LiMoO₂(AsO₄) in Pna2₁
functional: r²SCAN
shear modulus: 52.4 GPa
Young's modulus: 127 GPa
Poisson ratio: 0.22
density: 4.43 g/cm³
hydrostatic bulk modulus: 74.3 GPa
universal anisotropy index: 0.03
expt.: density 4.35 g/cm³ (directly measured density)

SrB₄O₆F₂ in P1̄
functional: r²SCAN
shear modulus: 24.5 GPa
Young's modulus: 56.2 GPa
Poisson ratio: 0.15
density: 2.77 g/cm³
hydrostatic bulk modulus: 11.1 GPa
universal anisotropy index: 21

Rb₂CeO₃ in C2/m
functional: r²SCAN
shear modulus: 28 GPa
Young's modulus: 74 GPa

U₂PtC₂ in I4/mmm
functional: r²SCAN
shear modulus: 69 GPa
Young's modulus: 182 GPa

Ni₁₂Ga₃As in P4/mmm
functional: r²SCAN
shear modulus: 97.3 GPa
Young's modulus: 252 GPa
Poisson ratio: 0.29
density: 9.25 g/cm³
hydrostatic bulk modulus: 204 GPa
universal anisotropy index: 0.44

Mg₂PdZn in P4/mmm
functional: r²SCAN
shear modulus: 36.1 GPa
Young's modulus: 93.7 GPa
Poisson ratio: 0.30
density: 5.56 g/cm³
hydrostatic bulk modulus: 76.6 GPa
universal anisotropy index: 3.2

Li₄Al₄Ti₂Nb₄WO₂₅ in P1
functional: r²SCAN
shear modulus: 78 GPa
Young's modulus: 203 GPa

Sm2Mn2Fe15 in R-3m
functional: r²SCAN
shear modulus: 48 GPa

Ti5Mo3Fe11 in P-6m2
functional: r²SCAN
shear modulus: 89 GPa
Young's modulus: 225 GPa

Sc₃IrAl₃Ge₂ in P6̄2m
functional: r²SCAN
shear modulus: 85 GPa
Young's modulus: 204 GPa

Co₂FeSi in P4/mmm
functional: r²SCAN
shear modulus: 102 GPa
Young's modulus: 263 GPa
Poisson ratio: 0.29
density: 7.62 g/cm³
hydrostatic bulk modulus: 208 GPa
universal anisotropy index: 0.82

C6H10Cu4I4N8S2 in P-1
functional: r2SCAN+rVV10
shear modulus: 8.5 GPa
Young's modulus: 21.8 GPa
Poisson ratio: 0.29
density: 3.47 g/cm³
hydrostatic bulk modulus: 15.7 GPa
universal anisotropy index: 2.4

ordered Hg₀.₅Cd₀.₅Sb in P2₁2₁2₁
functional: r2SCAN+rVV10
shear modulus: 19 GPa
Young's modulus: 51 GPa

MgIr₂Sn in P4/mmm
functional: r²SCAN
shear modulus: 77.9 GPa
Young's modulus: 206 GPa
Poisson ratio: 0.32
density: 13.9 g/cm³
hydrostatic bulk modulus: 191 GPa
universal anisotropy index: 1.5

RbNa2Cu3P2 in R-3m
functional: r²SCAN
shear modulus: 22 GPa
Young's modulus: 55 GPa

Sc₃Bi₂Te in C2/m
functional: r2SCAN+rVV10
shear modulus: 39.6 GPa
Young's modulus: 99.2 GPa
Poisson ratio: 0.25
density: 7.17 g/cm³
hydrostatic bulk modulus: 66.7 GPa
universal anisotropy index: 1.0

Y₂MnRu₂ in Immm
functional: r²SCAN
shear modulus: 35.6 GPa
Young's modulus: 96.0 GPa
Poisson ratio: 0.35
density: 7.19 g/cm³
hydrostatic bulk modulus: 104 GPa
universal anisotropy index: 0.20

NiAl in P213, no spin
functional: r²SCAN
shear modulus: 91.8 GPa
Young's modulus: 233 GPa
expt.: NiAl (Pm-3m): shear modulus 71.5 GPa (polycrystal, 295 K); NiAl (B2, Pm-3m): Young's modulus 188 GPa (polycrystal, 298 K, stoichiometric)

Np2PON in P3m1
functional: r²SCAN
shear modulus: 82.2 GPa
Young's modulus: 206 GPa
Poisson ratio: 0.25
density: 10.5 g/cm³
hydrostatic bulk modulus: 138 GPa
universal anisotropy index: 0.05

Ni₇GeAs₂ in Pnma
functional: r²SCAN
shear modulus: 37 GPa
Young's modulus: 104 GPa

Ba₂Ag₃InBi₄ in P4̄m2
functional: r2SCAN+rVV10
shear modulus: 14.1 GPa
Young's modulus: 38.7 GPa
Poisson ratio: 0.37
density: 8.53 g/cm³
hydrostatic bulk modulus: 48.6 GPa
universal anisotropy index: 0.78

TiIrPdAl in I-4m2
functional: r²SCAN
shear modulus: 82.2 GPa
Young's modulus: 219 GPa
Poisson ratio: 0.33
density: 10.7 g/cm³
hydrostatic bulk modulus: 212 GPa
universal anisotropy index: 0.88

AgScTe₂ in R3m
functional: r2SCAN+rVV10
shear modulus: 15.0 GPa
Young's modulus: 41.1 GPa
Poisson ratio: 0.37
density: 5.89 g/cm³
hydrostatic bulk modulus: 52.5 GPa
universal anisotropy index: 1.4

CsKAg₂Te₂ in P3̄m1
functional: r2SCAN+rVV10
shear modulus: 17 GPa
Young's modulus: 41 GPa

Ag₃ZnSn in P2₁/m
functional: r²SCAN
shear modulus: 24.7 GPa
Young's modulus: 67.3 GPa
Poisson ratio: 0.36
density: 9.00 g/cm³
hydrostatic bulk modulus: 82.0 GPa
universal anisotropy index: 0.47

SrHf₃C₂N₂ in R3̄m
functional: r²SCAN
shear modulus: 154 GPa
Young's modulus: 368 GPa

NdMn₄Si₂ in P4₂/mnm
functional: r²SCAN
shear modulus: 67 GPa
Young's modulus: 158 GPa

FeNi₂Si₃ in P3̄m1
functional: r²SCAN
shear modulus: 33 GPa
Young's modulus: 94 GPa

Zr6GeAs3P2 in C2/m
functional: r²SCAN
shear modulus: 73.8 GPa
Young's modulus: 186 GPa
Poisson ratio: 0.26
density: 6.35 g/cm³
hydrostatic bulk modulus: 128 GPa
universal anisotropy index: 1.3

Fe₂NbSn in Fm3̄m
functional: GGA-PBEsol
shear modulus: 89 GPa
Young's modulus: 231 GPa

NaGaO2 in Pna21
functional: r²SCAN
shear modulus: 34.5 GPa
Young's modulus: 90.9 GPa
Poisson ratio: 0.32
density: 3.95 g/cm³
hydrostatic bulk modulus: 78.8 GPa
universal anisotropy index: 1.0
expt.: density 3.91 g/cm³ (β-NaFeO2 type)

Y₂Ni₃IrP₄ in P4̄m2
functional: r²SCAN
shear modulus: 58.6 GPa
Young's modulus: 157 GPa
Poisson ratio: 0.34
density: 7.60 g/cm³
hydrostatic bulk modulus: 164 GPa
universal anisotropy index: 1.1